Calculated properties

compound & space group & case & theory & result & expt. \\
\hline
α-zinc phosphate & - & at 600 K & r²SCAN & cubic-to-harmonic force ratio in percent at classical thermal displacements 21; Γ_4ph as a percentage of Γ_total for heat-carrying phonons 41; tunnelling contribution as a percentage of thermal conductivity 40 & - \\
Cl5 Mn1 Rb2 & I4mm, no. 107 & - & r2SCAN+U+rVV10 & Pugh ratio (K/G) 2.37; longitudinal sound velocity vL 3.02 km/s; speed of sound (transverse waves) 1.57 km/s; average sound speed v_avg 1.76 km/s; Debye temperature 169 K; minimum lattice thermal conductivity κ_min 0.36 W/(m·K) & - \\
Ag1 La3 N1 & Cmcm, no. 63 & - & r2SCAN+rVV10 & average volume of lanthanum atoms by Bader partitioning 26.3 Å^3; average volume of silver atoms by Bader partitioning 34.6 Å^3; average volume of nitrogen atoms by Bader partitioning 15.3 Å^3 & - \\
Ni1 O2 Pd1 & R-3m, no. 166 & -0.5% biaxial strain in the (0001) plane & MACE-MPA-0 (machine-learned potential) & lowest Γ-point phonon frequency excluding acoustic modes (imaginary reported as negative) 109.5 cm^-1 & - \\
hcp scandium & - & - & vdW-DF-cx & isotropic shear modulus 34.0 GPa; orientation-averaged Young's modulus 85.1 GPa; polycrystalline Poisson's ratio ν 0.251; C11 106 GPa; C12 39.1 GPa; C13 29.3 GPa & shear modulus = 29.1 GPa (hexagonal), Young's modulus = 75.2 GPa (α, hcp, 300 K), Poisson's ratio = 0.279 (hcp, α, 298 K), C11 = 99.3 GPa (hcp, single crystal, 298 K), C12 = 39.7 GPa (295 K, measured values compiled by Hearmon), C13 = 29.4 GPa (α, close-packed hexagonal, single crystal, 300 K) \\
MnN2Se2 & C2/m & - & r2SCAN+rVV10 & dω/dP of the highest-frequency phonon -4.6 cm-1/GPa; −d ln ω_max/d ln V -0.02; B 12 GPa & - \\
(NH4)2Cd3(SO4)3(OH)2·2H2O & Cmc21, no. 36 & - & r2SCAN+rVV10 & average volume per atom 10 Å³ per atom & volume = 9.87 Å³/atom (296 K, diffraction) \\
Mg11 Y3 & Immm, no. 71 & - & r²SCAN & ωp 3.57 eV; root-mean-square Fermi velocity 4.41 ×10⁵ m/s; λ × ρ0 18.2 ×10⁻¹⁶ Ω m²; min. plasma freq. 3.33 eV; ωp,max 3.83 eV; ρλ product along the best axis 17.5 ×10⁻¹⁶ Ω m² & - \\
Ce1 Ge1 Ti1 & P4/nmm, no. 129 & - & r²SCAN & average volume per atom 23 Å³ per atom & - \\
Au4 Ge4 Sr3 & Immm, no. 71 & - & r²SCAN & average volume per atom 24 Å³ per atom & - \\
Cl6 Cs2 Ga1 Li1 & P-3m1, no. 164 & - & r2SCAN+rVV10 shifted to the HSE06 gap & long-wavelength refractive index 1.74; optical permittivity ε_opt 3.01; refractive index n (λ = 589 nm) 1.76; birefringence Δn at long wavelengths 0.000; optical anisotropy Δn (589 nm) 0.000; reciprocal dispersive power 45 & - \\
Al1 Ba1 La1 O4 & I4mm, no. 107 & - & SCAN+rVV10 & enthalpy of formation -3.5 eV atom⁻¹ & - \\
Na4 S8 Ti1 Y3 & R-3m, no. 166 & - & r2SCAN shifted to the HSE06 gap & calculated absorption edge offset above Eg 0.19 eV; threshold energy for direct absorption of 10 per micrometer 4.37 eV; optical absorption coefficient for vertical transitions at a wavelength of 589 nm 0.00 per μm; ideal PCE at 0.5 μm absorber thickness (direct transitions only) 7.3 % & - \\
CaFeO3 & Pnma & - & r2SCAN+U & maximum atomic magnetic moment μ_max 3.48 μ_B; saturation magnetisation μ_0M_s 0.87 T; magnitude of the spin polarization at the Fermi level 100 %; magnetic energy difference ΔE = E_other − EFM (lowest-energy other order) 15 meV per magnetic atom & ordered moment = 3.5 μB (for Fe, the larger of two Fe moments, in a spiral model, at 15 K, by neutron diffraction, on a powder) \\
SrCuCr2O8 & P-1 & - & r²SCAN & saturation magnetisation μ_0M_s 0.078 T & - \\
tetragonal thallium monoselenide & I4/mcm, no. 140 & - & QSGW with the vertex & bandgap Eg (QSGW + vertex) 0.76 eV; vertex-corrected QSGW direct band gap 1.46 eV & band gap = 0.75 eV (tetragonal), smallest direct gap = 0.99 eV (in the basal plane, polarised optical measurement) \\